Computed values

Crystal  Symmetry  System  Method  Remark  Result  measured
CoAcN3  C2/m  -  r2SCAN shifted to the HSE06 gap  -  refractive index at long wavelengths 2.93; electronic permittivity 8.59; refractive index at 589 nm 3.25; birefringence at long wavelengths 1.271; birefringence at 589 nm 2.258; onset of direct absorption at 1 per μm 1.81 eV  -
Cu2GeS3  Imm2  -  r²SCAN  -  volume 18 Å³/atom  -
CdMgTe2  P-4m2  at 1 GPa  GGA-PBEsol  -  lowest optical phonon at the zone centre (negative if imaginary) 39.18 cm⁻¹; mean lattice thermal conductivity at 300 K 3.994 W/(m K); lattice thermal conductivity across the c axis at 300 K 4.084 W/(m K); lattice thermal conductivity along the c axis at 300 K 3.813 W/(m K); mean lattice thermal conductivity at 300 K with a single isotope of each element 4.058 W/(m K)  -
4H-SiC  P63mc  O on C's site next to interstitial N  HSE06  O_C–N_i(+1) can rearrange into a lower defect; O_C–N_i(0) can rearrange into a lower defect; O_C–N_i can rearrange into a lower defect  transition level above valence band (+1/0) 2.15 eV; transition level below conduction band (+1/0) 0.99 eV  -
CaRb2GeBr6  Fm-3m  -  r2SCAN+rVV10  -  mean electron effective mass 0.49 m_e  -
RuMg3O6  R-3  -  r²SCAN  -  magnetisation 0.22 T; spin polarisation at Fermi level 100 %  -
Ga2Fe2CaC  P4/mmm  -  r²SCAN  -  formation energy -0.1 eV/atom  -
hexagonal close-packed W  -  -  vdW-DF2  -  volume 18 Å³/atom  W (Im-3m): volume 15.85 Å³/atom (diffraction)